{"compound": "ErCu2ScTe4", "space_group": "P2/m", "method": "HSE06", "remark": "4f levels left out", "calculated band gap [eV]": 0.69}
{"compound": "SrCo2As2", "space_group": "I4/mmm", "method": "r2SCAN", "calculated band gap [eV]": 0.00}
{"compound": "zinc-blende aluminum phosphide", "system": "at p = 1.5 GPa", "method": "r²SCAN+D3(BJ)", "calculated band gap [eV]": 1.89, "experiment": "AlP (F-43m) at ambient pressure: band gap 2.5 eV (300 K)"}
{"compound": "NaGaSe2", "space_group": "I4/mcm", "method": "PBE", "calculated band gap [eV]": 1.57}
{"compound": "KO₃Br", "space_group": "R3m", "method": "HSE06@PBE", "calculated band gap [eV]": 5.01}
{"compound": "boron nitride", "space_group": "Fmm2", "system": "at p = 4 GPa", "method": "HSE06@PBE", "calculated band gap [eV]": 4.13, "experiment": "BN (phase not stated) at ambient pressure: band gap 6.4 eV (300 K, indirect)"}
{"compound": "rock-salt lithium chloride", "system": "+3% biaxial strain in (110), no Poisson relaxation", "method": "GW (G₀W₀@PBE)", "calculated band gap [eV]": 8.56, "experiment": "unstrained LiCl (NaCl structure, Fm-3m): band gap 9.4 eV"}
{"compound": "RbKMo2F6", "space_group": "I422", "method": "r²SCAN+U", "calculated band gap [eV]": 2.12}
{"compound": "MgZn2O3", "space_group": "P3m1", "system": "+1.5% biaxial strain in the (0001) plane", "method": "PBE0@PBE", "calculated band gap [eV]": 3.61, "experiment": "MgZn2O3 (alloy, P63mc): band gap 3.99 eV (film, optical transmission)"}
{"compound": "rock-salt LaP", "space_group": "Fm-3m", "method": "rSCAN", "remark": "doubtful: so small a gap may close between the k-points", "calculated band gap [eV]": 0.08}
{"compound": "InBiBa₂Se₅", "space_group": "Cmc2₁", "method": "HSE06", "calculated band gap [eV]": 1.79, "experiment": "optical gap 1.4 eV (powder, 298 K, diffuse reflectance)"}
{"compound": "PbBaPI", "space_group": "Pmm2", "system": "at p = 1 GPa", "method": "HSE06", "calculated band gap [eV]": 0.47}
{"compound": "sodium nitride", "space_group": "P6₃/mmc", "method": "HSE03", "calculated band gap [eV]": 0.00}
{"compound": "CdKRbSiS₄", "space_group": "I4̄", "system": "start: r²SCAN", "method": "GW (G₀W₀@r²SCAN)", "calculated band gap [eV]": 4.48}
{"compound": "Na₃TeO₃F₃", "space_group": "R3", "method": "HSE06", "calculated band gap [eV]": 4.60}
{"compound": "SnAl₆Ga₄", "space_group": "Immm", "method": "r2SCAN", "calculated band gap [eV]": 0.00}
{"compound": "rock-salt lead selenide", "space_group": "Fm3̄m", "system": "at p = 8 GPa", "method": "PBE", "calculated band gap [eV]": 0.00, "experiment": "PbSe (Fm-3m) at ambient pressure: band gap 0.27 eV (powder, diffuse reflectance)"}
{"compound": "CuGaGe2P4", "space_group": "P-42c", "method": "HSE06", "calculated band gap [eV]": 0.76}
{"compound": "half-Heusler hafnium nickel tin", "method": "r²SCANh", "calculated band gap [eV]": 0.81, "experiment": "band gap 0.22 eV (half-Heusler, approximate, undoped)"}
{"compound": "NiAs-type CuSn", "system": "-2% uniaxial deformation along [0001]", "method": "PW91", "calculated band gap [eV]": 0.00}
{"compound": "cesium selenide", "space_group": "P4/mmm", "method": "rev-vdW-DF2", "calculated band gap [eV]": 0.32}
{"compound": "Hf2Ge", "space_group": "I4/mcm", "system": "+2.4% biaxial strain in the (001) plane, other dimensions held", "method": "PBEsol", "calculated band gap [eV]": 0.00, "experiment": "unstrained Hf2Ge (I4/mcm): band gap 0 eV (metallic, no gap)"}
{"compound": "Ga₂InSe₂S", "space_group": "P1", "method": "DD-RSH-CAM with spin-orbit coupling", "calculated band gap [eV]": 2.20}
{"compound": "AuNa₂P", "space_group": "Cmcm", "method": "HSEsol", "calculated band gap [eV]": 0.67}
{"compound": "magnesium oxide", "system": "-1.6% uniaxial deformation along [001]", "method": "PBE", "calculated band gap [eV]": 4.82, "experiment": "unstrained MgO (magnesia, Fm-3m): band gap 7.8 eV"}
{"compound": "SnGe", "space_group": "P3m1", "system": "+2% biaxial strain in the (0001) plane, other dimensions held", "method": "HSE03", "calculated band gap [eV]": 0.00}
{"compound": "CdZnO2", "space_group": "Pmc21", "system": "+2.25% biaxial strain in the (010) plane", "method": "PBE+D3(BJ)", "calculated band gap [eV]": 0.15}
{"compound": "Tl₂I₃Br", "space_group": "I4mm", "method": "G0W0 with spin-orbit coupling", "calculated band gap [eV]": 2.63}
{"compound": "ZrSnSe4", "space_group": "I-4", "system": "+4.5% biaxial strain in the (110) plane", "method": "HSE06@PBE", "calculated band gap [eV]": 1.60}
{"compound": "WN", "space_group": "P63mc", "system": "(10-10) surface, 10.0 Å film", "method": "PBEsol", "calculated band gap [eV]": 0.00}
{"compound": "double perovskite InNaCs₂F₆", "method": "HSE06", "calculated band gap [eV]": 7.91}
{"compound": "Mg2WTe2Cl4", "space_group": "R3m", "method": "DD-r²SCANH with spin-orbit coupling", "calculated band gap [eV]": 1.22}